| formula | space group | case | method | average volume per atom [Å³/atom] | expt. |
|---|---|---|---|---|---|
| PtIrSi | F-43m | - | GGA-PBEsol | 14.8 | - |
| RbPbTmBr6 | P312 | - | r²SCAN+rVV10 | 38.1 | - |
| La2CuAuZn4Ge2 | Amm2 | - | BEEF-vdW | 20.3 | - |
| Ta5Si2C7 | R3m | - | r²SCAN+rVV10 | 12.0 | - |
| TiGeAs | I4mm | - | GGA-PBEsol | 15.6 | - |
| W7Ge3 | P2_1/m | - | r²SCAN | 18.0 | - |
| Cs4H2Te | Cmmm | - | r²SCAN+rVV10 | 44.8 | - |
| antifluorite Mg2Ge | Fm-3m | - | GGA-PBE | 22.1 | - |
| LuSe2 | Pmmn | uniaxial strain ε = +1.5% along [100] | PET-OMat-S (machine-learned potential) | 22.3 | - |
| Ba7BiCu4Ir4O24 | P1 | - | r²SCAN+U | 13.4 | - |
| beta-BaV2(P2O7)2 | - | - | r²SCAN+U | 13.6 | BaV2(P2O7)2 (C2/c): volume 12.52 Å³/atom (diffraction) |
| LiCaTiTaO6 | P-1 | - | r²SCAN | 11.0 | - |
| Sr4PBr5 | C2/m | - | GGA-PBEsol | 34.7 | - |
| alpha-SnWO4 | - | - | HSE | 13.9 | volume 13.65 Å³/atom (diffraction) |
| C7H4Cl2N4 | P2_1/c | - | r²SCAN+rVV10 | 11.9 | - |
| AgAlSiS4 | I-4 | biaxial ε∥ = +1%, (001) plane | r²SCAN+D4 | 21.9 | - |